trigonal C1 Hf1 N2 Ti2 (P3m1)
functional: PET-MAD-S 1.6 (machine-learned potential)
polycrystalline shear modulus in the Voigt-Reuss-Hill approximation: 167.6 GPa
Hill-averaged Young's modulus: 409.7 GPa
elastic stiffness constant C11: 464.2 GPa
elastic stiffness constant C12: 137.2 GPa
elastic stiffness constant C13: 146.2 GPa
elastic stiffness constant C33: 423.1 GPa

tetragonal Al1 As2 Ga2 P1 (I-4m2)
functional: PET-OMat-S (machine-learned potential)
polycrystalline shear modulus in the Voigt-Reuss-Hill approximation: 41.19 GPa
Hill-averaged Young's modulus: 102.4 GPa
elastic stiffness constant C11: 129.2 GPa
elastic stiffness constant C12: 23.01 GPa
elastic stiffness constant C13: 47.09 GPa
elastic stiffness constant C33: 105.1 GPa

Au2Bi (Fd-3m), at 2 GPa
functional: PET-OMAD-S (machine-learned potential)
polycrystalline shear modulus in the Voigt-Reuss-Hill approximation: 28.20 GPa
Hill-averaged Young's modulus: 78.92 GPa
elastic stiffness constant C11: 160.8 GPa
elastic stiffness constant C12: 115.3 GPa
elastic stiffness constant C44: 32.56 GPa
VRH Poisson's ratio: 0.399

B2 IrGa
functional: PET-OMAD-S (machine-learned potential)
polycrystalline shear modulus in the Voigt-Reuss-Hill approximation: 72.19 GPa
Hill-averaged Young's modulus: 195.2 GPa
elastic stiffness constant C11: 290.4 GPa
elastic stiffness constant C12: 184.8 GPa
elastic stiffness constant C44: 89.06 GPa
VRH Poisson's ratio: 0.352

rhombohedral Ga1 In2 O6 Sc1 (R3)
functional: MACE-MPA-0 (machine-learned potential)
polycrystalline shear modulus in the Voigt-Reuss-Hill approximation: 67.24 GPa
Hill-averaged Young's modulus: 176.8 GPa
elastic stiffness constant C11: 272.6 GPa
elastic stiffness constant C12: 133.3 GPa
elastic stiffness constant C13: 101.9 GPa
elastic stiffness constant C33: 226.0 GPa

Na4I3Br (Pm-3m)
functional: PET-OMAD-S (machine-learned potential)
polycrystalline shear modulus in the Voigt-Reuss-Hill approximation: 9.46 GPa
Hill-averaged Young's modulus: 23.91 GPa
maximum zone-centre phonon frequency ω_max of the modelled cell: 144.4 cm^-1
energy relative to the composition-weighted average of NaI and NaBr in their Fm-3m forms: 13.44 meV atom⁻¹
VRH Poisson's ratio: 0.263
polycrystalline longitudinal sound velocity: 2.837 km/s

GaSb-I, (001) biaxial strain, ε = +2.4%
functional: GGA-PBEsol
polycrystalline shear modulus in the Voigt-Reuss-Hill approximation: 30.13 GPa
Hill-averaged Young's modulus: 74.19 GPa
ΔE vs. the undeformed cell: 7.540 meV atom⁻¹
average in-plane stress (tensile positive): 1.829 GPa
VRH Poisson's ratio: 0.231
polycrystalline longitudinal sound velocity: 3.982 km/s
experimental value: unstrained GaSb (F-43m): shear modulus = 34.2 GPa (isotropic average of measured elastic constants), longitudinal speed of sound = 4.3 km/s; unstrained GaSb (sphalerite, F-43m): Young's modulus = 76 GPa, Poisson's ratio = 0.3

pyrite-type OsSe2
functional: PET-OMAD-S (machine-learned potential)
polycrystalline shear modulus in the Voigt-Reuss-Hill approximation: 98.42 GPa
Hill-averaged Young's modulus: 244.9 GPa
elastic stiffness constant C11: 325.0 GPa
elastic stiffness constant C12: 76.72 GPa
elastic stiffness constant C44: 84.22 GPa
VRH Poisson's ratio: 0.244